Computed values

DFT (LDA) gives Cu3Ge (space group Pm-3m) a wavenumber of the lowest-lying optical phonon at the Brillouin zone centre (negative if imaginary) of 142.1 1/cm, a mean linear thermal expansivity at 300 K of 17.06 ppm/K, a mean Gruneisen parameter ⟨γ⟩ (300 K) of 2.489, a heat capacity Cp at 300 K of 99.68 J/(mol K) and an entropy at 298.15 K of 140.28 J/(mol K). PET-OMAD-S (machine-learned potential) predicts that In2Al2AsP3 (space group P-4m2) has a wavenumber of the lowest-lying optical phonon at the Brillouin zone centre (negative if imaginary) of 59.88 1/cm, a mean linear thermal expansivity at 300 K of 3.741 ppm/K, a mean Gruneisen parameter ⟨γ⟩ (300 K) of 0.502, a heat capacity Cp at 300 K of 176.96 J/(mol K) and an entropy at 298.15 K of 229.36 J/(mol K). PET-OMAD-S (machine-learned potential) gives HfO2 (space group P4_2/nmc) a wavenumber of the lowest-lying optical phonon at the Brillouin zone centre (negative if imaginary) of 87.48 1/cm, a mean linear thermal expansivity at 300 K of 11.15 ppm/K, a linear thermal expansion coefficient perpendicular to the c axis at 300 K of 9.321 ppm/K, a linear thermal expansivity along c at 300 K of 14.81 ppm/K, a mean Gruneisen parameter ⟨γ⟩ (300 K) of 2.011 and a heat capacity Cp at 300 K of 58.62 J/(mol K). When HfO2 (P21/c) is measured, the linear thermal expansion coefficient is 5.27 10⁻⁶/K (295 K, compiled room-temperature measurements). When HfO2 (phase not stated) is measured, the linear thermal expansion coefficient is 5.8 10⁻⁶/K (293 to 1273 K), the linear thermal expansion coefficient is 5.9 10⁻⁶/K and the heat capacity is 60.3 J/(mol K) (298 K). PET-OMAD-S (machine-learned potential) predicts that ScInN2 (space group I4_1/amd) has a wavenumber of the lowest-lying optical phonon at the Brillouin zone centre (negative if imaginary) of 144.2 1/cm, a mean linear thermal expansivity at 300 K of 9.624 ppm/K, a linear thermal expansion coefficient perpendicular to the c axis at 300 K of 9.146 ppm/K, a linear thermal expansivity along c at 300 K of 10.58 ppm/K, a mean Gruneisen parameter ⟨γ⟩ (300 K) of 1.825 and a heat capacity Cp at 300 K of 82.36 J/(mol K). DFT-r2SCAN predicts that delafossite PtCoO2 has a wavenumber of the lowest-lying optical phonon at the Brillouin zone centre (negative if imaginary) of 162.9 1/cm, a mean linear thermal expansivity at 300 K of 5.267 ppm/K, a linear thermal expansion coefficient perpendicular to the c axis at 300 K of 6.208 ppm/K, a linear thermal expansivity along c at 300 K of 3.384 ppm/K, a mean Gruneisen parameter ⟨γ⟩ (300 K) of 1.438 and a heat capacity Cp at 300 K of 70.48 J/(mol K). DFT-PBEsol gives In3Pb (space group Pm-3m) a wavenumber of the lowest-lying optical phonon at the Brillouin zone centre (negative if imaginary) of 42.07 1/cm, a mean linear thermal expansivity at 300 K of 25.40 ppm/K, a mean Gruneisen parameter ⟨γ⟩ (300 K) of 2.169, a heat capacity Cp at 300 K of 105.16 J/(mol K) and an entropy at 298.15 K of 234.56 J/(mol K). DFT-PBEsol gives Ge (space group Cmcm) a wavenumber of the lowest-lying optical phonon at the Brillouin zone centre (negative if imaginary) of 32.78 1/cm, a mean linear thermal expansivity at 300 K of 5.106 ppm/K, a mean Gruneisen parameter ⟨γ⟩ (300 K) of 0.575, a heat capacity Cp at 300 K of 23.23 J/(mol K) and an entropy at 298.15 K of 33.66 J/(mol K). When Ge (Fd-3m) is measured, the Grüneisen parameter is 0.72 (at normal volume (V/V0 = 1)) and the heat capacity is 23.4 J/(mol K) (293 K, listed as c_v). When Ge (cubic, Fd-3m) is measured, the standard entropy is 31.09 J/(mol K) (298.15 K). When Ge (diamond, Fd-3m) is measured, the linear thermal expansion coefficient is 6 10⁻⁶/K (298 K). DFT-PBEsol gives anti-CdI2-type Ti2O a wavenumber of the lowest-lying optical phonon at the Brillouin zone centre (negative if imaginary) of 163.3 1/cm, a mean linear thermal expansivity at 300 K of 7.589 ppm/K, a linear thermal expansion coefficient perpendicular to the c axis at 300 K of 6.896 ppm/K, a linear thermal expansivity along c at 300 K of 8.973 ppm/K, a mean Gruneisen parameter ⟨γ⟩ (300 K) of 1.541 and a heat capacity Cp at 300 K of 63.12 J/(mol K). PET-OMAD-S (machine-learned potential) predicts that RuPt2 (space group P-3m1) has a wavenumber of the lowest-lying optical phonon at the Brillouin zone centre (negative if imaginary) of 81.46 1/cm, a mean linear thermal expansivity at 300 K of 8.393 ppm/K, a linear thermal expansion coefficient perpendicular to the c axis at 300 K of 8.328 ppm/K, a linear thermal expansivity along c at 300 K of 8.523 ppm/K, a mean Gruneisen parameter ⟨γ⟩ (300 K) of 2.589 and a heat capacity Cp at 300 K of 73.14 J/(mol K). DFT-PBEsol gives TlAlPAs (space group R3m) a wavenumber of the lowest-lying optical phonon at the Brillouin zone centre (negative if imaginary) of 47.94 1/cm, a mean linear thermal expansivity at 300 K of 5.038 ppm/K, a mean Gruneisen parameter ⟨γ⟩ (300 K) of 0.630, a heat capacity Cp at 300 K of 90.56 J/(mol K) and an entropy at 298.15 K of 131.68 J/(mol K). PET-OMAD-S (machine-learned potential) gives GeSi3 (space group Cmcm) a wavenumber of the lowest-lying optical phonon at the Brillouin zone centre (negative if imaginary) of 71.37 1/cm, a mean linear thermal expansivity at 300 K of 2.690 ppm/K, a mean Gruneisen parameter ⟨γ⟩ (300 K) of 0.396, a heat capacity Cp at 300 K of 83.48 J/(mol K) and an entropy at 298.15 K of 92.68 J/(mol K). DFT-r2SCAN predicts that γ-TiAl (space group P4/mmm) has a wavenumber of the lowest-lying optical phonon at the Brillouin zone centre (negative if imaginary) of 278.3 1/cm, a mean linear thermal expansivity at 300 K of 8.615 ppm/K, a mean Gruneisen parameter ⟨γ⟩ (300 K) of 1.343, a heat capacity Cp at 300 K of 45.74 J/(mol K) and an entropy at 298.15 K of 47.12 J/(mol K). When TiAl (δ) is measured, the standard entropy is 52.3 J/(mol K) (298 K). When TiAl (γ, P4/mmm) is measured, the linear thermal expansion coefficient is 11 10⁻⁶/K (polycrystal, 300 K). DFT-r2SCAN predicts that Sr2Rh (space group Fm-3m) has a wavenumber of the lowest-lying optical phonon at the Brillouin zone centre (negative if imaginary) of 101.5 1/cm, a mean linear thermal expansivity at 300 K of 20.02 ppm/K, a mean Gruneisen parameter ⟨γ⟩ (300 K) of 1.575, a heat capacity Cp at 300 K of 77.46 J/(mol K) and an entropy at 298.15 K of 148.53 J/(mol K). DFT-PBEsol gives InAl3As4 (space group Pm) a wavenumber of the lowest-lying optical phonon at the Brillouin zone centre (negative if imaginary) of 44.45 1/cm, a mean linear thermal expansivity at 300 K of 4.292 ppm/K, a mean Gruneisen parameter ⟨γ⟩ (300 K) of 0.561, a heat capacity Cp at 300 K of 180.88 J/(mol K) and an entropy at 298.15 K of 243.04 J/(mol K). DFT-PBEsol gives W2CoB2 (space group Immm) a wavenumber of the lowest-lying optical phonon at the Brillouin zone centre (negative if imaginary) of 171.2 1/cm, a mean linear thermal expansivity at 300 K of 5.330 ppm/K, a mean Gruneisen parameter ⟨γ⟩ (300 K) of 1.774, a heat capacity Cp at 300 K of 99.60 J/(mol K) and an entropy at 298.15 K of 102.15 J/(mol K). DFT-PBEsol predicts that YHf2B6 (space group P6/mmm) has a wavenumber of the lowest-lying optical phonon at the Brillouin zone centre (negative if imaginary) of 161.9 1/cm, a mean linear thermal expansivity at 300 K of 5.193 ppm/K, a mean Gruneisen parameter ⟨γ⟩ (300 K) of 1.355, a heat capacity Cp at 300 K of 150.48 J/(mol K) and an entropy at 298.15 K of 126.36 J/(mol K). PET-OMAD-S (machine-learned potential) gives BaSr3Pd (space group Pm-3m) a wavenumber of the lowest-lying optical phonon at the Brillouin zone centre (negative if imaginary) of 64.58 1/cm, a mean linear thermal expansivity at 300 K of 28.62 ppm/K, a mean Gruneisen parameter ⟨γ⟩ (300 K) of 1.823, a heat capacity Cp at 300 K of 128.80 J/(mol K) and an entropy at 298.15 K of 255.70 J/(mol K). DFT-PBEsol gives MgCu2-type SrPt2 a wavenumber of the lowest-lying optical phonon at the Brillouin zone centre (negative if imaginary) of 84.42 1/cm, a mean linear thermal expansivity at 300 K of 9.895 ppm/K, a mean Gruneisen parameter ⟨γ⟩ (300 K) of 1.927, a heat capacity Cp at 300 K of 75.30 J/(mol K) and an entropy at 298.15 K of 124.74 J/(mol K). PET-OMAD-S (machine-learned potential) gives CaMg2Sb2 (space group P-3m1) (pressure: 8 GPa) a wavenumber of the lowest-lying optical phonon at the Brillouin zone centre (negative if imaginary) of 94.11 1/cm, a mean linear thermal expansivity at 300 K of 9.529 ppm/K, a linear thermal expansion coefficient perpendicular to the c axis at 300 K of 4.121 ppm/K, a linear thermal expansivity along c at 300 K of 20.34 ppm/K, a mean Gruneisen parameter ⟨γ⟩ (300 K) of 1.290 and a heat capacity Cp at 300 K of 116.60 J/(mol K). DFT-r2SCAN gives L12 Cu3Al a wavenumber of the lowest-lying optical phonon at the Brillouin zone centre (negative if imaginary) of 166.3 1/cm, a mean linear thermal expansivity at 300 K of 14.43 ppm/K, a mean Gruneisen parameter ⟨γ⟩ (300 K) of 2.011, a heat capacity Cp at 300 K of 95.76 J/(mol K) and an entropy at 298.15 K of 121.20 J/(mol K). When Cu3Al (phase not stated) is measured, the heat capacity is 96.4 J/(mol K) (298 K). PET-OMAD-S (machine-learned potential) gives Ir2B3 (space group P63/mmc) a wavenumber of the lowest-lying optical phonon at the Brillouin zone centre (negative if imaginary) of 73.18 1/cm and a heat capacity Cp at 300 K of 92.40 J/(mol K). PET-OMAD-S (machine-learned potential) gives NiP2 (space group Pnnm) a wavenumber of the lowest-lying optical phonon at the Brillouin zone centre (negative if imaginary) of 154.8 1/cm, a mean linear thermal expansivity at 300 K of 7.738 ppm/K, a mean Gruneisen parameter ⟨γ⟩ (300 K) of 1.230, a heat capacity Cp at 300 K of 63.81 J/(mol K) and an entropy at 298.15 K of 61.98 J/(mol K). In the lab, NiP2 (C2/c) shows a standard entropy of 73.3 J/(mol K) (298 K). In the lab, NiP2 (cubic pyrite type, Pa-3) shows a heat capacity of 66.96 J/(mol K) (ceramic, 303.64 K, calorimetry with 4He cooling). DFT (LDA) predicts that TiNbRu2 (space group Fm-3m) has a wavenumber of the lowest-lying optical phonon at the Brillouin zone centre (negative if imaginary) of 180.8 1/cm, a mean linear thermal expansivity at 300 K of 7.363 ppm/K, a mean Gruneisen parameter ⟨γ⟩ (300 K) of 2.081, a heat capacity Cp at 300 K of 97.44 J/(mol K) and an entropy at 298.15 K of 128.88 J/(mol K). DFT-PBEsol predicts that HfCd (space group P4/nmm) has a wavenumber of the lowest-lying optical phonon at the Brillouin zone centre (negative if imaginary) of 74.97 1/cm, a mean linear thermal expansivity at 300 K of 12.30 ppm/K, a mean Gruneisen parameter ⟨γ⟩ (300 K) of 1.749, a heat capacity Cp at 300 K of 50.64 J/(mol K) and an entropy at 298.15 K of 87.72 J/(mol K).